formula, space group, system, functional, result, experiment
monoclinic Y5CuW8O32, C2, -, DFT-HSE06, computed E_g (direct) 1.95 eV; computed band gap including spin-orbit coupling 1.89 eV; computed E_g^dir (with SOC) 1.89 eV, -
monoclinic BiInGeO5, C2/c, -, DFT-HSE06, computed E_g (direct) 4.02 eV; computed band gap including spin-orbit coupling 3.59 eV; computed E_g^dir (with SOC) 3.60 eV, -
Zn3MnO4, Pmn21, -, DFT-HSE06, computed E_g (direct) 1.62 eV, -
triclinic C11H9F2N3O, P-1, -, DFT-HSE06, computed E_g (direct) 4.50 eV; computed band gap including spin-orbit coupling 4.47 eV, -
Na3Sr2EuSb2As, Amm2, -, DFT-HSE06, computed E_g (direct) 1.46 eV, -
orthorhombic Ca2MnTc3O9, Pnma, -, r2SCAN+U, computed E_g (direct) 1.26 eV, -
orthorhombic K2CuMgCl5, Cmc2_1, -, r2SCAN+rVV10, computed E_g (direct) 2.60 eV, -
orthorhombic C4H11NO2S, Pmn2_1, -, DFT-HSE06, computed E_g (direct) 7.96 eV; computed band gap including spin-orbit coupling 7.70 eV, -
stolzite (lead tungstate), -, geometry optimized with r2SCAN, "G0W0@r2SCAN, plus r2SCAN's shift by spin-orbit coupling", computed E_g (direct) 4.93 eV, optical gap 4.3 eV (exciton peak from polarized reflectivity)
tetragonal Zn4PS2Br, I-42m, -, DFT-HSE06, computed E_g (direct) 2.80 eV; computed band gap including spin-orbit coupling 2.75 eV, -
triclinic Co2As2O5, P-1, -, r2SCAN+U, computed E_g (direct) 2.81 eV, -
triclinic silver pyrosulfate, P-1, -, DFT-HSE06, computed E_g (direct) 4.55 eV; computed band gap including spin-orbit coupling 4.16 eV, -
orthorhombic ordered PbHf0.4Ti0.6O3, Pmm2, -, DFT-HSE06, computed E_g (direct) 3.35 eV; computed band gap including spin-orbit coupling 3.14 eV, -
delafossite CuFeO2, R-3m, -, r2SCAN+D3, computed E_g (direct) 0.77 eV, -
orthorhombic iron vanadate, Imma, -, DFT-HSE06, computed E_g (direct) 3.09 eV, "FeVO4 (phase I, P-1): band gap 2.1 eV"
ZnIn2GeN4, I-42m, -, GW (G0W0@r2SCAN), computed E_g (direct) 1.52 eV; quasiparticle weight at the valence band maximum 0.75; Z(CBM) 0.79; computed band gap including spin-orbit coupling 1.52 eV; computed E_g^dir (with SOC) 1.52 eV, -